compound; symmetry; expt.; theory; result
KLi2BAs2; No. 139; -; r2SCAN+rVV10; magnetic moment 0.00 μB/atom
ZrGeTe; No. 129; volume 21.42 Å³/atom (diffraction); r2SCAN+rVV10; average volume per atom 22.6 Å³/atom
KLaO2; No. 166; -; r²SCAN; "electron density-of-states effective mass 1.88 m_e; electron effective mass in the lightest direction 0.69 m_e; electron effective mass in the heaviest direction 0.96 m_e; energy of the next band above the CBM at the same k-point, relative to the CBM 1.68 eV; valence-band DOS effective mass 11.70 m_e; minimum eigenvalue of the hole effective-mass tensor 2.38 m_e"
V6Au4Al2C3; R-3m; -; r²SCAN; average volume per atom 13.2 Å³/atom
RbNaS; No. 129; -; r2SCAN+rVV10; heat of formation -1.30 eV atom⁻¹
Pd3Ag/Rh(111) under +2% strain at 180 °C; -; -; PBE; "minimum exchange energy with the second layer 0.68 eV; E_ads(CO) -1.61 eV; CO–metal stretching vibration frequency in the atop geometry 436 cm^-1; C-O stretch freq. (CO, top site) 2049 cm^-1"
TbPd2PtSi; No. 99; -; PBEsol, Reuss's bound at 300 K; bulk modulus in the Reuss approximation at room temperature calculated with the PBEsol functional 143.8 GPa
LiGa2Ge; No. 225; -; PET-MAD-S 1.6 (machine-learned potential); heat of formation 0.04 eV atom⁻¹
NbAu2Zn; No. 225; -; r²SCAN; computed electronic band gap 0.00 eV
CeRu3Si2; No. 66; -; r²SCAN; "crystallographic density D_x 8.60 g/cm^3; formation energy with respect to competing phases 76 meV per atom; cohesive energy 6.08 eV atom⁻¹; DOS(E_F) 1.08 per eV per atom"
Cd2ZnSe3; No. 119; -; PET-OMAD-S (machine-learned potential); average volume per atom 26.1 Å³/atom
neptunium diarsenide (NpAs2); No. 129; -; GGA-PBE; "crystallographic density D_x 10.07 g/cm^3; formation energy with respect to competing phases -64 meV per atom; cohesive energy 4.27 eV atom⁻¹; DOS(E_F) 1.36 per eV per atom"